## In2Al5As5P2 (R3m, No. 160)
PBEsol results
remark: doubtful
εs: 12.5

## Ba3TiMo2O9 (C2)
r2SCAN+U and PBEsol+U results
εs: 37.2

## Zr(PO4)F (C2/c, No. 15)
r²SCAN results
εs: 9.6

## bixbyite-type Tb2O3
r²SCAN results
εs: 13.1
lab value: static permittivity = 13.3 (cubic, bulk value)

## DyBi2O4Br (P4/mmm)
r²SCAN results
εs: 23.8

## Mg14ZnNiO16 (Pmmm)
r2SCAN+U and HSE06 results
εs: 10.4

## FeAlF6 (R-3, No. 148)
r2SCAN+U and HSE06 results
εs: 6.3

## ordered Mg0.5Zn0.5Se (Pmc21, No. 26)
r2SCAN and r2SCAN+rVV10 results
εs: 7.9

## NaCl-type BaSe
r2SCAN and r2SCAN+rVV10 results
εs: 11.9
lab value: static permittivity = 10.7

## ordered Hf0.5Zr0.25Ti0.25O2 (Cmm2, No. 35), +1.2% biaxial strain in the (001) plane
r²SCAN results
εs: 77.9

## Sr2ZnO2Cl2 (C2/m)
PBEsol results
εs: 12.2

## Bi2W3O10(TeO3)2 (C2/c, No. 15)
r²SCAN results
εs: 33.5

## NaN3 (I4/mcm)
PBEsol results
εs: 7.8
lab value: NaN3 (R-3m): static permittivity = 6.4

## Zn3MoN4 (I-42m)
PBEsol results
εs: 15.5

## KScS2 (R-3m, No. 166)
PBEsol results
εs: 14.2

## RbBrF2 (R-3m, No. 166), -0.75% biaxial strain in the (0001) plane
PBEsol results
εs: 5.4